When Ba$_{2}$La$_{2}$Mn$_{4}$O$_{11}$ (No. 65) (double counting: following, kelvin: 600) is calculated with PBEsol+DMFT at 600 K, paramagnetic, the paramagnetic bandgap E$_{g}$ calculated with DMFT is 1.0 eV, the largest PM-state long-lived site magnetic moment along one axis calculated with DMFT is 3.9 μB and the max. local √⟨m_z²⟩ (DMFT) is 3.96 μB. We ran PBEsol+DMFT at 600 K, paramagnetic on orthorhombic neodymium manganite (double counting: following, kelvin: 600) (remark: 4f levels left out; 4f moments left out) and found that its paramagnetic bandgap E$_{g}$ calculated with DMFT is 1.1 eV, its largest PM-state long-lived site magnetic moment along one axis calculated with DMFT is 3.9 μB and its max. local √⟨m_z²⟩ (DMFT) is 3.97 μB. We ran PBEsol+DMFT at 600 K, paramagnetic on CrB$_{2}$O$_{4}$ (No. 82) (double counting: following, kelvin: 600) and found that its paramagnetic bandgap E$_{g}$ calculated with DMFT is 3.1 eV, its largest PM-state long-lived site magnetic moment along one axis calculated with DMFT is 3.9 μB and its max. local √⟨m_z²⟩ (DMFT) is 3.96 μB. When MgMnTe$_{2}$ (No. 164) (double counting: following, kelvin: 600) is calculated with PBEsol+DMFT at 600 K, paramagnetic, the paramagnetic bandgap E$_{g}$ calculated with DMFT is 1.4 eV, the largest PM-state long-lived site magnetic moment along one axis calculated with DMFT is 4.8 μB and the max. local √⟨m_z²⟩ (DMFT) is 4.81 μB. We ran PBEsol+DMFT at 600 K, paramagnetic on K3NiO3 (C2/m) (double counting: following, kelvin: 600) and found that its paramagnetic bandgap E$_{g}$ calculated with DMFT is 2.6 eV, its largest PM-state long-lived site magnetic moment along one axis calculated with DMFT is 2.6 μB and its max. local √⟨m_z²⟩ (DMFT) is 2.65 μB. We ran PBEsol+DMFT at 600 K, paramagnetic on 4H-strontium manganite (No. 194) (double counting: following, kelvin: 600) and found that its paramagnetic bandgap E$_{g}$ calculated with DMFT is 2.1 eV, its largest PM-state long-lived site magnetic moment along one axis calculated with DMFT is 2.9 μB and its max. local √⟨m_z²⟩ (DMFT) is 3.11 μB. As measured, SrMnO3 (4H hexagonal perovskite, P63/mmc) has a band gap of 2.5 eV (film, UV-Vis transmission). We ran PBEsol+DMFT at 600 K, paramagnetic on Mn$_{2}$VSe$_{3}$ (No. 160) (double counting: following, kelvin: 600) and found that its paramagnetic bandgap E$_{g}$ calculated with DMFT is 1.2 eV, its largest PM-state long-lived site magnetic moment along one axis calculated with DMFT is 4.8 μB and its max. local √⟨m_z²⟩ (DMFT) is 4.81 μB. When Cs$_{2}$VAs$_{2}$ (No. 72) (double counting: following, kelvin: 600) is calculated with PBEsol+DMFT at 600 K, paramagnetic, the paramagnetic bandgap E$_{g}$ calculated with DMFT is 0.0 eV, the largest PM-state long-lived site magnetic moment along one axis calculated with DMFT is 1.0 μB and the max. local √⟨m_z²⟩ (DMFT) is 2.04 μB.